DFT results

Crystal & Space group & System & Method & Remark & Result & experiment \\
\hline
YOs4B4 & P42/nmc, #137 & without spin polarization & DFT (PBE) & - & density 13.73 g cm⁻³; crystal binding energy relative to isolated atoms 7.26 eV/atom; electronic density of states at the Fermi level N(EF) 0.46 per eV per atom & - \\
RbO & P63/mmc, #194 & - & DFT (PBE) & - & electron effective mass 1.17 mₑ & - \\
Na2Ca2O3 & I41md, #109 & - & DFT (PBE) & - & calculated minimum direct band gap 2.30 eV & - \\
KAg3Cl4 & Pm-3m, #221 & - & DFT (PBE) & - & formation energy per atom -0.79 eV/atom & - \\
LuLi & Pm-3m, #221 & - & r2SCAN meta-GGA & - & Debye temperature derived from elastic moduli 214.5 K & - \\
CaZn3O4 & P-43m, #215 & - & DFT (PBEsol) & - & hole eff. mass (directional harmonic avg.) 0.885 mₑ; modulus of rigidity (Hill average) 27.90 GPa; Young's modulus (Voigt–Reuss–Hill average) 77.93 GPa; elastic stiffness c11 147.0 GPa; elastic stiffness c12 115.2 GPa & - \\
Pd3SeS3Cl2 & Cm, #8 & - & r2SCAN+rVV10 & - & density 5.08 g cm⁻³; crystal binding energy relative to isolated atoms 3.55 eV/atom & - \\
La2Zn2I & P63/mmc, #194 & - & DFT (PBE) & - & net spin moment 0.00 Bohr magnetons per atom & - \\
Ge2SiC(11-20) slab & R3m, #160 & thickness t = 7.1 Å & DFT (PBEsol) & - & work function 4.39 eV & - \\
Cr4PtCuAu2 & P4/mmm, #123 & - & DFT (PBE) & - & highest magnetic moment on any atom 3.00 μ_B; spontaneous magnetization 0.00 T; magnitude of the spin polarization at the Fermi level 0.0 %; energy change from FM to the most stable non-FM ordering -588 meV per magnetic atom & - \\
ordered Rb0.5Na0.5O & Pmmn, #59 & - & HSE06 hybrid DFT & - & calculated energy gap 4.10 eV & - \\
YRu3B2 & P6/mmm, #191 & - & DFT (PBEsol) & - & electronic DOS in a window of about ±0.4 eV centered on the Fermi energy 0.679 states/eV per atom; modulus of rigidity (Hill average) 114.9 GPa; Young's modulus (Voigt–Reuss–Hill average) 297.7 GPa; elastic stiffness c11 382.0 GPa; elastic stiffness c12 192.2 GPa; elastic stiffness c13 151.5 GPa & - \\
CsHgCl3 & Pnma & - & r2SCAN+rVV10 & - & net spin moment 0.00 Bohr magnetons per atom & - \\
LiLuNi2B8 & Amm2, #38 & - & r2SCAN meta-GGA & - & density 6.07 g cm⁻³; crystal binding energy relative to isolated atoms 5.75 eV/atom; electronic density of states at the Fermi level N(EF) 0.281 per eV per atom & - \\
Ti & P6/mmm, #191 & - & SevenNet-l3i5 (machine-learned potential) & - & lowest q = 0 optical phonon frequency ν_opt (minus sign if imaginary) 30.61 1/cm & - \\
KInIBr3 & Cc, #9 & - & r2SCAN+rVV10 & - & density 3.72 g cm⁻³; ΔE vs. competing phases 20 meV per atom; crystal binding energy relative to isolated atoms 2.81 eV/atom & - \\
Heusler YPd2In & - & - & DFT (PBEsol) & - & bulk modulus 119 GPa & - \\
NaBiS2 & R-3m & - & DFT (PBE) & doubtful: it includes the strain energy of another functional's geometry & formation energy per atom -0.74 eV/atom & - \\
B1 BaS & - & - & PBE+D3 & without LO-TO splitting & highest Γ-point phonon frequency 142 1/cm & highest zone-centre phonon 150 cm⁻¹ (infrared reflection TO mode) \\
Sr2AlSbO6 & R-3, #148 & element: Sb & PBEsol, harmonic & - & softest optical mode frequency at q = 0 in GGA-PBEsol (negative if unstable) 34 1/cm; highest Γ-point phonon frequency without LO-TO splitting (PBEsol) 785 1/cm; PBEsol frequency of the softest cell-doubling mode (negative values denote imaginary modes) 71 1/cm; GGA-PBEsol frequency of the leading phonon instability (negative, 0 if absent) 0 1/cm; maximum lattice vibrational frequency at the PBEsol level 787 1/cm; average phonon frequency (PBEsol) 336 1/cm & - \\
cubic BAs & F-43m & +2% biaxial strain in the (001) plane & PBE+D4 & - & electron effective mass 0.30 mₑ & - \\
K3SbSe3S & R3c & - & r2SCAN+rVV10 & - & cell volume per atom 30.7 Å^3/atom & - \\
NaW3O9 & P-3m1, #164 & - & r2SCAN meta-GGA & - & net spin moment 0.00 Bohr magnetons per atom & - \\
V2Re2OsSi & Cmmm & - & r2SCAN meta-GGA & - & net spin moment 0.00 Bohr magnetons per atom & - \\